Simulation summary

Y₂GeI₂ (space group No. 166), temperature: 600, doping: 20 / r²SCAN / inertial (conductivity) effective mass at 600 K with 10²⁰ electrons/cm³ 0.42 m₀ / Nv*K* for electrons (n = 10²⁰ cm⁻³, T = 600 K) 6.5 / best-axis power factor S²σ at optimal electron doping at 600 K for a relaxation time of 10 fs 66.4 μW/(cm K²) / transport effective mass of holes for p = 10²⁰ cm⁻³ at 600 K 1.03 m₀ / Nv*K* for holes (p = 10²⁰ cm⁻³, T = 600 K) 0.9 / p-type PF_max (best axis, 600 K, τ = 10 fs) 24.1 μW/(cm K²)
Li₂LaScO₄ (space group No. 119) / r²SCAN / magnetic moment per atom 0.0 μB per atom
LaRuSi3 (space group I4mm) / r²SCAN / density ρ 5.95 g cm⁻³ / E_hull (compound itself excluded from the hull) 3 meV/atom / cohesive energy Ec 5.57 eV per atom / total density of states (TDOS) at EF 0.36 per eV per atom
(P₄S₄)(NH₃)₂ (space group No. 1) / r2SCAN+D4 / density ρ 1.79 g cm⁻³ / E_hull (compound itself excluded from the hull) 59 meV/atom
PtPoO4 (space group P21/c) / r2SCAN+rVV10 / density ρ 9.97 g cm⁻³ / E_hull (compound itself excluded from the hull) 25 meV/atom / cohesive energy Ec 4.22 eV per atom
Ac₂BiTe (space group No. 166) / PBEsol with the coupling to phonons / electronic specific heat coefficient γ 4.90 mJ/(mol K²)
Ta₅WC₃ (space group No. 157) / GGA-PBE / atomic volume 14 A^3/atom
CaSn₃As₄ (space group No. 221) / r2SCAN+rVV10 / computed band gap 0.0 eV
B2 nickel monoaluminide / GGA-PBE / enthalpy of formation -0.7 eV per atom; vs experiment: formation enthalpy = -117 kJ/mol
BaPdS₂ (space group No. 63) / HSE / computed min. direct gap 1.15 eV
lead cyanamide (space group No. 166) / DFT-LDA / atomic volume 16 A^3/atom; vs experiment: PbCN2 (Pna21): volume = 15.75 Å³/atom (diffraction)
zinc-blende GaAs (space group F-43m), at 4 GPa / Tersoff (force field) / atomic volume 22 A^3/atom; vs experiment: GaAs (F-43m) at ambient pressure: volume = 22.59 Å³/atom (diffraction)
wurtzite SiGe / SevenNet-0 (machine-learned potential) / atomic volume 22 A^3/atom
K2NaAlF6 (space group Fm-3m) / r²SCAN / density ρ 3.04 g cm⁻³ / E_hull (compound itself excluded from the hull) -47 meV/atom / cohesive energy Ec 4.64 eV per atom; vs experiment: density = 2.99 g/cm³ (elpasolite, given as specific gravity)
KSnP (space group P63mc) / r2SCAN+rVV10 / magnetic moment per atom 0.0 μB per atom
Cd2Ti4N3 (space group P-3m1) / r²SCAN / atomic volume 13 A^3/atom
VNiOs2 (space group Cmcm) / r²SCAN / density ρ 15.86 g cm⁻³ / cohesive energy Ec 6.60 eV per atom / total density of states (TDOS) at EF 0.46 per eV per atom
LiRhF₄ (space group No. 14) / r²SCAN / enthalpy of formation -2.3 eV per atom
magnesium azide (space group No. 141) / r²SCAN / atomic volume 56 A^3/atom
Tm2Ni4InGa (space group Pmm2) / GGA-PBEsol (remark: 4f moments left out) / magnetic moment per atom 0.0 μB per atom
K2PdBr6 (space group R-3) / r2SCAN+rVV10 / magnetic moment per atom 0.0 μB per atom
CsV₂F₇ (space group No. 13) / r2SCAN+U / density ρ 3.96 g cm⁻³ / E_hull (compound itself excluded from the hull) 2 meV/atom
Ba₂HgSbO₆ (space group No. 148) / r²SCAN / minimum principal-axis plasma energy ħω_p,min 2.58 eV / flat-surface absorptance averaged over the solar spectrum 68 % / daylight transmittance at a film thickness of 200 nm 27 %
titania-II, temperature: 300 / Boltzmann equation in PET-MAD, on a structure that the potential relaxed and DFT didn't / mean phonon thermal conductivity κph at room temperature from the Peierls-Boltzmann equation with a learned interatomic potential 6.22 W/(m·K) / lattice thermal conductivity along the most conductive direction at room temperature from the Boltzmann transport equation with a machine-learned potential 7.38 W/(m·K) / lattice contribution to the thermal conductivity at room temperature, minimized over direction (Boltzmann equation, ML interatomic potential) 4.27 W/(m·K) / max/min LTC anisotropy at room temperature (MLIP-BTE) 1.73 / average isotopically pure lattice thermal conductivity at room temperature (BTE, machine-learning potential) 6.24 W/(m·K) / average phonon linewidth-to-frequency ratio at room temperature from the Boltzmann transport equation with a machine-learned interatomic potential 3.5 %; vs experiment: TiO2 (phase not stated): thermal conductivity = 8.8 W/(m K)
Zn₃MoN₄ (space group No. 121) / r2SCAN+rVV10 / magnetic moment per atom 0.0 μB per atom
Li₇MgB₇ (space group No. 187) / r²SCAN / ρph(300 K) along the most conductive axis 4.32 μΩ·cm / ρ_max/ρ_min over crystal directions 11.40 / ρph(77 K) from Ziman's formula with r2SCAN 1.13 μΩ·cm / temperature coefficient of the phonon-limited resistivity at room temperature in r2SCAN 0.423 % per K / Drude mean free time of electrons at room temperature from the r2SCAN functional 17.0 fs / plasma energy ħω_p (r2SCAN) 5.11 eV
KLaCdAs2 (space group Cmc21) / r2SCAN+rVV10 / atomic volume 28 A^3/atom
NaMnIO₆ (space group No. 148) / r²SCAN / density ρ 4.18 g cm⁻³ / E_hull (compound itself excluded from the hull) 33 meV/atom / cohesive energy Ec 3.70 eV per atom
La₅Ir₂Sn (space group No. 140) / GGA-PBE / enthalpy of formation -0.7 eV per atom
rock-salt potassium bromide / GGA-PBEsol (remark: without LO-TO splitting) / highest phonon wavenumber at q = 0 (without LO–TO splitting) 113 cm^-1; vs experiment: KBr (Fm-3m): highest zone-centre phonon = 115 cm⁻¹ (film, far-infrared transmission)
CaMgAl (space group Imma) / r²SCAN / density ρ 2.08 g cm⁻³ / E_hull (compound itself excluded from the hull) 35 meV/atom / cohesive energy Ec 2.67 eV per atom / total density of states (TDOS) at EF 0.55 per eV per atom
NiMn2Cr3O8 (space group R-3m) / r²SCAN / density ρ 5.12 g cm⁻³ / E_hull (compound itself excluded from the hull) 41 meV/atom / cohesive energy Ec 5.28 eV per atom / total density of states (TDOS) at EF 0.29 per eV per atom